Simulation summary

HSE06 run on F6KRbRh (P3m1) finished: calculated band-gap energy = 2.29 eV
r2SCAN run on La4O12Ti3 (R-3) finished: bulk modulus = 165 GPa
r2SCAN run on BaCaSnSb2 (Cmc21), on the lattice of BaCaZnSb2 finished: calculated band-gap energy = 0.00 eV
r²SCAN+rVV10 and r²SCAN run on cesium tetrathiomolybdate (Cs2MoS4) (Pnma) finished: Fröhlich coupling constant α for electrons = 3.36, binding energy of the electron polaron = 58 meV, e⁻ polaron eff. mass = 2.7 mₑ, hole polaron coupling constant (Froehlich alpha) = 4.33, hole-polaron binding energy E_b = 77 meV
r²SCAN with the coupling to phonons run on In2S4Sc (Cmmm) finished: electronic heat capacity coefficient calculated with r2SCAN, after any correction for spin-orbit interaction = 3.02 mJ/(mol K²)
r2SCAN run on HfPt4Rh (C2/m) finished: electronic DOS at the Fermi energy = 0.73 per eV per atom
r²SCAN+rVV10 run on Cl6CsNp2 (C2/m) finished: atomic volume = 37.5 A^3/atom
r2SCAN run on BFeSi (Cmcm), (150) surface finished: specific surface energy = 0.86 J/m^2
r2SCAN run on BaCuGe3Sr (Fmmm) finished: electronic DOS at the Fermi energy = 0.15 per eV per atom
rVV10 run on BrLuS (Pmmn), at the lattice parameters of TbSBr finished: mean distance to the closest neighbouring atom = 2.757 angstrom, average distance from the Lu site to its 6 nearest neighbors = 2.758 angstrom
evGW0@r²SCAN run on Sb4SiSnZn2 (I-4) finished: calculated band-gap energy = 0.92 eV
r²SCAN+rVV10 run on Bi4Br2O9Te2 (P4mm) finished: m_e* = 0.32 mₑ
r²SCAN+rVV10 run on C8H24FeN2Se10Sn4 (I-4) finished: 11 component of the elastic stiffness tensor in Voigt notation = 23.9 GPa, 12 component of the elastic stiffness tensor in Voigt notation = 7.0 GPa, 13 component of the elastic stiffness tensor in Voigt notation = 12.5 GPa, 33 component of the elastic stiffness tensor in Voigt notation = 19.9 GPa, 44 component of the elastic stiffness tensor in Voigt notation = 10.9 GPa, 66 component of the elastic stiffness tensor in Voigt notation = 7.3 GPa
r²SCAN+rVV10 run on Ti2MoTe6 (C2/m) finished: closest Ti–Te contact distance = 2.71 angstrom, closest Mo–Te contact distance = 2.78 angstrom
HSE06 run on Ag3P7Sn (P2_1/m), (100) surface, terminated by Ag2Sn over 3 P, from the bulk band edges finished: valence band maximum below the vacuum level = 5.16 eV
DD-r²SCANH run on Au2KNaTe2 (Amm2), at the lattice parameters of KNaAu2Se2 finished: calculated minimum direct band gap = 2.722 eV
PBEsol run on Pd5V (Cmmm), (010) surface, 22.8 Å slab finished: magnetization M = 0.07 μ_B/atom
r2SCAN run on RhSc2Sn6 (Cmmm) finished: spectral width of the hyperbolic regime = 0.00 eV, average interband dielectric loss factor ε″ over the 800–2500 nm band = 38
r2SCAN run on RhZn5 (Cmmm) finished: modulus of elasticity in shear = 44.2 GPa, E = 119 GPa, Poisson's ratio σ = 0.34, density ρ = 8.72 g/cm³, bulk modulus B = 127 GPa, universal anisotropic index = 2.5
r2SCAN run on YPt4Au (F-43m) finished: absorption cross section per particle volume (C_abs/V) for a small sphere immersed in water, 400 to 700 nm = 12 μm²/μm³, absorption cross section per particle volume (C_abs/V) for a small sphere immersed in water, 700 to 1350 nm = 5.2 μm²/μm³
HSE06 with spin–orbit coupling run on chalcopyrite MgSb2Sn, positive charge carriers (holes) finished: max. power factor/τ (T = 300 K) = 5.0 ×10¹⁰ W/(m K² s), max. power factor/τ (T = 600 K) = 15 ×10¹⁰ W/(m K² s), max. power factor/τ (T = 900 K) = 28 ×10¹⁰ W/(m K² s)
an estimate of Ce³⁺'s light (r²SCAN+U ΔSCF and a learned potential's force constants) run on BaCa3Li6N8P2 (P-3m1) (remark: in a strongly distorted host) finished: predicted Stokes shift ΔS of the Ce³⁺ activator = 0.45 eV, est. emission FWHM per band (Ce³⁺ doublet, 300 K) = 288 meV
LAK run on Bi3In4Ni4Sb (P-43m) (remark: doubtful: it includes the strain energy of another functional's geometry) finished: mixing energy relative to InNiSb and InNiBi in the F-43m structure = 0.676 meV per atom
r²SCAN+rVV10 run on melt-quenched amorphous Si42N35H23 (at.%, ρ = 2.465 g/cm³) (remark: a learned potential made the glass) finished: specific heat capacity in the harmonic approximation at 100 K = 0.215 J/(g K), specific heat capacity in the harmonic approximation at 150 K = 0.379 J/(g K), specific heat capacity in the harmonic approximation at 200 K = 0.531 J/(g K), specific heat capacity in the harmonic approximation at 250 K = 0.666 J/(g K), specific heat capacity in the harmonic approximation at 300 K = 0.780 J/(g K), specific heat capacity in the harmonic approximation at 400 K = 0.954 J/(g K)
r²SCAN+U+rVV10 run on layered double perovskite Bi2Cl12Cs4Mn finished: magnetization M = 0.00 μ_B/atom
r²SCANh run on Cu5InSe8Si2 (P1) finished: magnetization M = 0.00 μ_B/atom
r²SCAN+U run on Ca2FeO6Pt (P2_1/c) finished: electronic density of states N(E_F) with SO coupling = 0.50 per eV per atom
r²SCAN+rVV10 run on orthorhombic V2MoO8(010) on an orthorhombic Sb2S3(100) substrate finished: shortest film–substrate distance = 2.38 angstrom
r2SCAN run on Co16Si7Ti6 (Fm-3m) finished: bulk modulus = 200 GPa
PBE0 run on periclase (magnesium oxide), complex formed by aluminum on the magnesium site and boron on the magnesium site (Al_Mg–B_Mg) (remark: Al_Mg–B_Mg(-1) has rearranged away from the named sites; Al_Mg–B_Mg(-3) can rearrange into a lower defect; Al_Mg–B_Mg(-3) has rearranged away from the named sites; the host may rearrange around Al_Mg–B_Mg(-3); some electrons of Al_Mg–B_Mg(-3) may be the host's own; Al_Mg–B_Mg can rearrange into a lower defect) finished: (-1/-3) charge transition level above the VBM = 6.71 eV
r2SCAN run on NiB8 (P-1) finished: magnetization M = 0.00 μ_B/atom
r²SCAN with HSE06 band edges run on AgCu2S4Sb (I-42m), silver vacancy (V_Ag), in the growth limit that most favours this defect (remark: further charges may be stable) finished: E_form at the VBM (q = -1) = 0.76 eV